Computed values

r2SCAN predicts that Pd4PtIn in Cmmm, orthorhombic has an elastic constant C44 of 84.9 GPa, an elastic constant C55 of 57.7 GPa and an elastic constant C66 of 83.3 GPa. r2SCAN+U+rVV10 gives CrI2 in C2/m an elastic constant C46 of -0.7 GPa. r2SCAN gives lutetium nickel borocarbide (LuNi2B2C) in I4/mmm, tetragonal an elastic constant C11 of 305 GPa, an elastic constant C12 of 173 GPa, an elastic constant C13 of 135 GPa, an elastic constant C33 of 337 GPa, an elastic constant C44 of 61.8 GPa and an elastic constant C66 of 155 GPa. Measurements on it find a C11 of 293.9 GPa (77 K, ultrasonic phase method), a C12 of 163.4 GPa (77 K, ultrasonic phase method), a C33 of 306.8 GPa (77 K, ultrasonic phase method), a C44 of 59.7 GPa (77 K, ultrasonic phase method) and a C66 of 157.1 GPa (77 K, ultrasonic phase method). r2SCAN+U predicts that TiNbO4 in P21/c, monoclinic has an elastic constant C11 of 318 GPa, an elastic constant C12 of 181 GPa, an elastic constant C13 of 140 GPa, an elastic constant C22 of 286 GPa, an elastic constant C23 of 170 GPa and an elastic constant C33 of 333 GPa. r2SCAN+U gives BaV(BO3)2 in R-3, rhombohedral an elastic constant C11 of 300 GPa, an elastic constant C12 of 92.4 GPa, an elastic constant C13 of 70.0 GPa, an elastic constant C33 of 87.3 GPa, an elastic constant C44 of 23.0 GPa and an elastic constant C14 of 11.0 GPa. r2SCAN+rVV10 gives ordered SnTe0.2S0.8 in C2/m, monoclinic an elastic constant C44 of 26.8 GPa, an elastic constant C55 of 33.7 GPa, an elastic constant C66 of 52.8 GPa, an elastic constant C15 of -8.8 GPa, an elastic constant C25 of -14.3 GPa and an elastic constant C35 of 15.4 GPa. r2SCAN predicts that FeRh3Ga4 in P4/mmm, tetragonal has an elastic constant C11 of 278 GPa, an elastic constant C12 of 128 GPa, an elastic constant C13 of 137 GPa, an elastic constant C33 of 237 GPa, an elastic constant C44 of 86.4 GPa and an elastic constant C66 of 83.4 GPa. r2SCAN+rVV10 predicts that KTlCl4 in I41/a, tetragonal has an elastic constant C16 of -3.3 GPa. r2SCAN gives Fe2Ir in Cmcm an elastic constant C44 of 60.2 GPa, an elastic constant C55 of 142 GPa and an elastic constant C66 of 132 GPa. r2SCAN+U predicts that Ba2Cr2Ti4O13 in C2/m, monoclinic has an elastic constant C46 of 9.1 GPa. r2SCAN gives LaYIn2 in Fm-3m an elastic constant C11 of 69.1 GPa, an elastic constant C12 of 49.8 GPa and an elastic constant C44 of 46.5 GPa. r2SCAN+U predicts that CaCoF5 in C2/c, monoclinic has an elastic constant C11 of 169 GPa, an elastic constant C12 of 22.8 GPa, an elastic constant C13 of 57.9 GPa, an elastic constant C22 of 148 GPa, an elastic constant C23 of 54.5 GPa and an elastic constant C33 of 123 GPa. r2SCAN predicts that Sr3CaBi2O9 in P-1 has an elastic constant C45 of -0.7 GPa, an elastic constant C46 of -0.7 GPa and an elastic constant C56 of 2.9 GPa. r2SCAN+rVV10 predicts that C12H11IN2S in Cc, monoclinic has an elastic constant C11 of 18.4 GPa, an elastic constant C12 of 6.7 GPa, an elastic constant C13 of 9.1 GPa, an elastic constant C22 of 27.5 GPa, an elastic constant C23 of 6.7 GPa and an elastic constant C33 of 14.9 GPa. r2SCAN predicts that TaVRh6 in P4/mmm, tetragonal has an elastic constant C11 of 528 GPa, an elastic constant C12 of 121 GPa, an elastic constant C13 of 203 GPa, an elastic constant C33 of 441 GPa, an elastic constant C44 of 205 GPa and an elastic constant C66 of 122 GPa. r2SCAN predicts that Ba2Sr3Si7 in P-62m, hexagonal has an elastic constant C11 of 95.4 GPa, an elastic constant C12 of 31.0 GPa, an elastic constant C13 of 24.1 GPa, an elastic constant C33 of 104 GPa and an elastic constant C44 of 30.4 GPa. r2SCAN gives Ca3ZnAl4O10 in Pca21 an elastic constant C11 of 213 GPa, an elastic constant C12 of 56.8 GPa, an elastic constant C13 of 65.9 GPa, an elastic constant C22 of 188 GPa, an elastic constant C23 of 61.7 GPa and an elastic constant C33 of 174 GPa. r2SCAN gives SrLaAg2Ge2 in P-3m1, trigonal an elastic constant C11 of 118 GPa, an elastic constant C12 of 51.8 GPa, an elastic constant C13 of 44.2 GPa, an elastic constant C33 of 62.5 GPa, an elastic constant C44 of 31.8 GPa and an elastic constant C14 of -3.3 GPa. r2SCAN predicts that Ba2NbWN5 in Cmc21 has an elastic constant C44 of 46.2 GPa, an elastic constant C55 of 35.7 GPa and an elastic constant C66 of 46.4 GPa. r2SCAN predicts that K3DySi2O7 in P63/mcm, hexagonal has an elastic constant C11 of 166 GPa, an elastic constant C12 of 66.9 GPa, an elastic constant C13 of 58.2 GPa, an elastic constant C33 of 176 GPa and an elastic constant C44 of 48.9 GPa. r2SCAN gives Hf3Al4C6 in R-3m, rhombohedral an elastic constant C11 of 421 GPa, an elastic constant C12 of 125 GPa, an elastic constant C13 of 84.5 GPa, an elastic constant C33 of 417 GPa, an elastic constant C44 of 144 GPa and an elastic constant C14 of -7.4 GPa. r2SCAN+rVV10 predicts that C15H22O in P21 has an elastic constant C44 of 5.1 GPa, an elastic constant C55 of 3.5 GPa, an elastic constant C66 of 5.4 GPa, an elastic constant C15 of 1.0 GPa, an elastic constant C25 of -0.6 GPa and an elastic constant C35 of -2.2 GPa. r2SCAN predicts that BaAg10Zn2 in Fmmm, orthorhombic has an elastic constant C44 of 38.8 GPa, an elastic constant C55 of 11.1 GPa and an elastic constant C66 of 10.4 GPa. r2SCAN predicts that α-hafnium oxyphosphate in C2/m, monoclinic has an elastic constant C46 of 1.3 GPa. r2SCAN+rVV10 and r2SCAN gives AgGaSnSe4 in I-4, tetragonal an elastic constant C16 of -0.4 GPa. r2SCAN+U gives KVHSe2O7 in P21/m, monoclinic an elastic constant C46 of 13.7 GPa. r2SCAN gives CuMn5S8 in F-43m an elastic constant C11 of 84.3 GPa, an elastic constant C12 of 73.4 GPa and an elastic constant C44 of 39.1 GPa. r2SCAN+rVV10 predicts that Fe2NbS3 in P21/m, monoclinic has an elastic constant C44 of 48.8 GPa, an elastic constant C55 of 27.2 GPa, an elastic constant C66 of 23.0 GPa, an elastic constant C15 of 11.7 GPa, an elastic constant C25 of 8.7 GPa and an elastic constant C35 of 33.0 GPa. r2SCAN+rVV10 gives C17H14CuN3S in P-1, triclinic an elastic constant C11 of 43.1 GPa, an elastic constant C12 of 10.5 GPa, an elastic constant C13 of 15.2 GPa, an elastic constant C22 of 19.2 GPa, an elastic constant C23 of 10.0 GPa and an elastic constant C33 of 17.1 GPa. r2SCAN predicts that Ti3NiRhIrGa3 in P-6, hexagonal has an elastic constant C11 of 312 GPa, an elastic constant C12 of 139 GPa, an elastic constant C13 of 118 GPa, an elastic constant C33 of 264 GPa and an elastic constant C44 of 97.1 GPa. r2SCAN predicts that La2SnO5 in Pnma, orthorhombic has an elastic constant C44 of 77.3 GPa, an elastic constant C55 of 55.4 GPa and an elastic constant C66 of 54.6 GPa. r2SCAN gives TiTa4Nb4 in I4/mmm, tetragonal an elastic constant C11 of 243 GPa, an elastic constant C12 of 148 GPa, an elastic constant C13 of 142 GPa, an elastic constant C33 of 238 GPa, an elastic constant C44 of 43.2 GPa and an elastic constant C66 of 35.1 GPa.